Ca₂GeV₂O₈ in No. 12 was studied in r²SCAN+U, where its formation energy per atom equals -2.72 eV per atom. the Ti-Ni-Al compound TiNi₂Al₃ in No. 123 was studied in DFT (LDA) (remark: doubtful: it includes the strain energy of another functional's geometry), where its formation energy per atom equals -0.62 eV per atom. Within rVV10, a two-dimensional crystal of niobium tungsten molybdenum sulfide (Nb₂WMo₂S₁₀) in No. 8 (1 layer) is found to have a formation energy per atom of -0.94 eV per atom. zinc sulfide (ZnS) in No. 136 was studied in DFT-r2SCAN, where its formation energy per atom equals -0.95 eV per atom. Measurements on ZnS (F-43m) find a formation enthalpy of -206.1 kJ/mol. Within DFT (LDA), C₂Cl₄N₃Sb in No. 63 (remark: doubtful: it includes the strain energy of another functional's geometry) is found to have a formation energy per atom of -0.16 eV per atom. Within PET-MAD-S 1.6 (machine-learned potential), CuSbTe₂ in No. 65 is found to have a formation energy per atom of 0.09 eV per atom. Within r²SCAN+rVV10, C7H6ClNO5 in P-1 is found to have a formation energy per atom of -0.42 eV per atom. LaSnO2Br in Cm was studied in N12 (remark: doubtful: it includes the strain energy of another functional's geometry), where its formation energy per atom equals -2.27 eV per atom.